6H-SiC by HSE06 -> electronic permittivity 6.45, refractive index 2.54, birefringence 0.032, reflectance below the gap 0.189, electronic polarisability 3.18 Å³ per formula unit [measured: electronic permittivity 6.7 (6H, 300 K), refractive index 2.7 (6H), size of the birefringence 0.043 (6-layer polytype, at 589 nm, Thibault's sodium-light value)]
MgHfZrAg [P4mm, no. 99] by LDA -> density of states within about 0.2 eV of the Fermi level 0.580 states/eV per atom, mean Fermi velocity 3.904 10⁵ m/s
Sr2Zr3O8 [C2/m, no. 12], substitutional Cl on the O site, 4i site, fractional coordinates 0.4, 0, 0.55, growth regime where this defect forms most readily by r2SCAN with HSE06 band edges (remark: further charges may be stable) -> formation energy with Fermi level in mid gap -0.54 eV
Ba3GeO [I4/mcm, no. 140] by r2SCAN+rVV10 (remark: has imaginary modes) -> most imaginary phonon frequency -26 cm-1
C5H9N2O8Sm [C2221, no. 20] by r2SCAN+rVV10 (remark: 4f levels left out) -> energy above hull 131 meV/atom, density 2.35 g/cm³
KPbBr3 [R3c, no. 161] by r2SCAN+rVV10 shifted to the HSE06 gap -> refractive index at 589 nm (across c) 2.10, refractive index at 589 nm (along c) 2.08
Li7(NH)3(NH2) [Pna21, no. 33] by HSE06 -> computed least direct gap 3.83 eV, computed band gap with spin-orbit coupling 3.83 eV
Bi12SbO20 [I23, no. 197] by r2SCAN -> computed band gap 0.0 eV
FeRu4Zn2Ge [P4/mmm] by r2SCAN -> volume 13 Å³ per atom
ordered Zn0.75Cd0.25Te [Amm2, no. 38] by GLLB-SC -> computed smallest direct gap 1.683 eV
Fe3NiIr2 [Cmmm, no. 65] by r2SCAN + spin-orbit coupling -> magnetic anisotropy constant 0.48 MJ/m³, magnetic anisotropy energy 0.076 meV per magnetic atom
interface between V(110) and Ca-terminated CaZrO3(010) by r2SCAN+rVV10 with HSE06 band edges -> electron barrier 0.77 eV